nickel orthovanadate [Cmce] by DFT (LDA) → lattice parameter a 5.724 Å, unit-cell parameter b 11.188 Å, unit-cell parameter c 8.006 Å; vs measured: a = 5.933, b = 11.385, c = 8.239 Å (diffraction, on the paper's own axes)
YSeS [Immm] by DFT-r2SCAN (remark: has imaginary modes; without LO-TO splitting) → top zone-centre optical mode 284 cm⁻¹
uranium arsenide [Pm-3m] by DFT-r2SCAN → elastic stiffness C11 191 GPa, elastic stiffness C12 59.2 GPa, elastic stiffness C44 26.6 GPa
CaPO3F·2H2O [P-1] by r2SCAN+rVV10 → E_above_hull 27 meV per atom, cohesive energy (E_coh) 4.62 eV/atom, mass density 2.44 g/cc
Zr5Se2S4 [C2/m] by DFT-r2SCAN → mass density 5.71 g/cc, energy above the convex hull of competing phases 114 meV per atom, cohesive energy (E_coh) 5.79 eV/atom, DOS at E_F 0.46 per eV per atom
zircon-type scandium vanadate, native scandium interstitial by r2SCAN with HSE06 band edges (remark: further charges may be stable) → number of unpaired spins in charge state +3 0.00, number of unpaired spins in charge state +2 1, number of unpaired spins in charge state +1 2
Ag5(SeO4)F2 [Amm2] by DFT-r2SCAN → visible transmittance T_vis at a film thickness of 10 nm 92 %, energy width ΔE of the hyperbolic window 0.48 eV, average interband dielectric loss factor ε″ over the 800–2500 nm band 1.7
BaAl4Se7 [Pc] by DFT-HSE06 → average volume per atom 26.9 Å³/atom; vs measured: volume = 25.32 Å³/atom (93 K, diffraction)
NaLi2Se9 [Imm2] by DFT-r2SCAN → average volume per atom 24.6 Å³/atom
YNi4Zn [Cmmm] by DFT-r2SCAN → average volume per atom 13.7 Å³/atom
La2RuPd [P4/mmm] by DFT-r2SCAN → n(Pd 4d) per atom summed over filled states 9.3, occupied Pd 4d band centre relative to E_F -3.02 eV
NaInP2O7 [C2] by r2SCAN shifted to the HSE06 gap → long-wavelength refractive index 1.63, optical permittivity ε_opt 2.65, real part of the complex refractive index at 589 nm 1.64, birefringence Δn at long wavelengths 0.019, birefringence (λ = 589 nm) 0.020, Abbe's number 72
ZnAl2Te4 [Fd-3m] by r2SCAN+rVV10 → average atomic basin volume of zinc from Bader analysis 17.4 Å³, average atomic basin volume of aluminum from Bader analysis 7.3 Å³, average atomic basin volume of tellurium from Bader analysis 39.5 Å³
Mg3Hf2TiN6 [C2/m] by r2SCAN with spin–orbit coupling (remark: The undoped crystal's own electrons and holes change the coefficient by 10 μV/K or more up to 10¹⁸ per cm³ at 900 K, and the second set's often at heavier doping and lower temperature too. Those values hang on the gap, and on giving electrons and holes the same relaxation time. r2SCAN usually makes a gap too narrow. HSE06 gives these bands a gap of 1.73 eV) → intrinsic charge-carrier density (n_i, 600 K) 2.6e+15 per cm³, intrinsic charge-carrier density (n_i, 900 K) 1.9e+17 per cm³
Sr2AlSi3 [Imm2] by DFT-r2SCAN → mean Bader effective charge Q_B of Sr 1.33 e, mean Bader effective charge Q_B of Al 0.99 e, mean Bader effective charge Q_B of Si -1.21 e
ZrNi3As2 [C2/m] by DFT-r2SCAN → plasma frequency 2.41 eV, Fermi-surface rms average of v_F 2.51 ×10⁵ m/s, resistivity–mean free path product (ρλ) 22.5 ×10⁻¹⁶ Ω m², lowest plasma frequency ω_p 2.09 eV, highest plasma frequency ω_p in any direction 2.59 eV, electrical resistivity times electron mean free path (ρ·λ) for transport along the best axis 20.6 ×10⁻¹⁶ Ω m²
Cs3Pb2(CO3)3I [C2/m] by DFT-r2SCAN → average volume per atom 22.1 Å³/atom
cubic MgS(100)/cubic ZrO2(111) by r2SCAN+rVV10 → separation work 0.59 J m⁻², shortest interatomic distance across the interface 2.03 Å, interface dipole potential step ΔV -0.09 eV
ETO [Pm-3m] by revPBE → elastic stiffness constant C33 303 GPa, elastic stiffness constant C44 90.8 GPa, elastic stiffness constant C66 90.8 GPa; vs measured: C44 = 116.3 GPa (cubic perovskite, single crystal, 288 K, resonant ultrasound spectroscopy)
ScAgSe2 [P-3m1], (10-10) face, 6.7-Å-thick slab by DFT-HSE06 → CBM depth below vacuum 3.75 eV
Sc4PSeS2 [P2/m], +1% biaxial strain in the (100) plane by DFT-r2SCAN → average DOS within approximately ±0.2 eV of the Fermi level 0.441 states/eV per atom, E_strain 1.790 meV per atom, average of the two in-plane principal stresses (tension taken as positive) 1.639 GPa
Ti8CoPd3 [P4/mmm] by PBEsol+DMFT → largest long-lived d-shell local moment in the paramagnetic state 0.344 μ_B, instantaneous d-shell moment (maximum over sites) 1.667 μ_B, quasiparticle mass renormalisation 1.263
CrIrPt2 [P4mm] by DFT-r2SCAN → total magnetic moment per atom 0.00 μB/atom
C14H28Cu2O20 [P-1], (010) surface, ending in HO (out of H2O) over H (out of H2O) and H, from the bulk band edges by r2SCAN+rVV10 → CBM depth below vacuum 4.17 eV
AgZnIrF6 [P-31c] by DFT-r2SCAN → α_e 2.98, binding energy of the electron polaron 102 meV, electron-polaron mass m_pol 0.98 m_e, hole–LO-phonon Fröhlich coupling α_h 8.88, effective LO phonon energy ħω_LO 33 meV
HfTaW2Si2 [Fmm2] by DFT-HSE06 → average DOS within approximately ±0.2 eV of the Fermi level 0.558 states/eV per atom
brownmillerite-type Ca2Co2O5 [Pbcm] by r2SCAN+U → theoretical bandgap 0.00 eV
amorphous C80B15Si5 at 2.049 g/cm³ by r2SCAN+rVV10 (remark: a learned potential made the glass; this method failed its lab check; its conductivities tend to be low) → vibrational thermal conductivity at 100 K in the Allen–Feldman model 0.441 W m⁻¹ K⁻¹, vibrational thermal conductivity at 150 K in the Allen–Feldman model 0.774 W m⁻¹ K⁻¹, vibrational thermal conductivity at 200 K in the Allen–Feldman model 1.09 W m⁻¹ K⁻¹, vibrational thermal conductivity at 250 K in the Allen–Feldman model 1.36 W m⁻¹ K⁻¹, vibrational thermal conductivity at 400 K in the Allen–Feldman model 1.93 W m⁻¹ K⁻¹, vibrational thermal conductivity at 500 K in the Allen–Feldman model 2.15 W m⁻¹ K⁻¹
YMn2Co2 [I4/mmm], -1% biaxial strain in the (110) plane by DFT-PBEsol (remark: doubtful) → average volume per atom 14.3 Å³/atom
cadmium telluride, shear strain of +3.38% between the [001] and [110] directions by SCAN → E_strain 2.314 meV per atom, shear stress τ 0.669 GPa
L12 TaIr3 [Pm-3m] by DFT-r2SCAN → average DOS within approximately ±0.4 eV of the Fermi level 0.355 states/eV per atom
Ga2Se2Te [I41md] by MS2 → m_e* 0.40 m_e